Computed values

Task: estimate the r²SCAN+U and HSE06 result for trigonal Fe$_{2}$YBa$_{3}$O$_{9}$ (P3m1, #156).
Answer: static dielectric constant 27

Q: What does r²SCAN and r²SCAN+rVV10 give for cubic Cd$_{4}$TeSe$_{3}$ (P$\bar{4}$3m, #215)?
A: The static dielectric constant is 10.

Q: What does DFT-r2SCAN give for cubic Sc2O3 (Ia-3)?
A: The static dielectric constant is 16.
In the lab, it shows a static permittivity of 14.

Task: estimate the DFT-r2SCAN result for chalcopyrite SnBeAs$_{2}$.
Answer: static dielectric constant 13

Q: What does DFT-r2SCAN give for Y3Ag3TiS8 (R-3m) (remark: has imaginary modes)?
A: The static dielectric constant is 34.

Q: What does r²SCAN+D3(BJ) give for tetragonal Ga$_{2}$CaSiN$_{4}$ (I$\bar{4}$2m, #121)?
A: The static dielectric constant is 11.

Task: estimate the r²SCAN and r²SCAN+rVV10 result for rhombohedral TmCsS$_{2}$ (R$\bar{3}$m, #166).
Answer: static dielectric constant 11

Task: estimate the DFT-PBEsol result for MgCu2SiS2TeSe (P1) (remark: doubtful).
Answer: static dielectric constant 11

Q: What does DFT-PBEsol give for rhombohedral Mg$_{3}$BeS$_{2}$Te$_{2}$ (R3m, #160)?
A: The static dielectric constant is 8.

Q: What does r²SCAN+U and HSE06 give for triclinic Mo$_{2}$V$_{4}$O$_{13}$ (P1, #1)?
A: The static dielectric constant is 12.

Q: What does r²SCAN and r²SCAN+rVV10 give for SbOF (Pbca)?
A: The static dielectric constant is 14.

Q: What does r²SCAN+U and HSE06 give for tetragonal FeSr$_{3}$SbO$_{7}$ (I4mm, #107)?
A: The static dielectric constant is 19.

Task: estimate the r²SCAN+rVV10 result for InGe2P (Cm).
Answer: static dielectric constant 15

Q: What does DFT-r2SCAN give for monoclinic IrSiS (P2$_{1}$, #4)?
A: The static dielectric constant is 19.

Task: estimate the r²SCAN and r²SCAN+rVV10 result for trigonal Ga$_{2}$Mg$_{2}$Se$_{2}$S$_{3}$ (P$\bar{3}$m1, #164).
Answer: static dielectric constant 10

Task: estimate the DFT-r2SCAN result for hexagonal ZnMg$_{2}$BN$_{3}$ (P6$_{3}$/mmc, #194).
Answer: static dielectric constant 8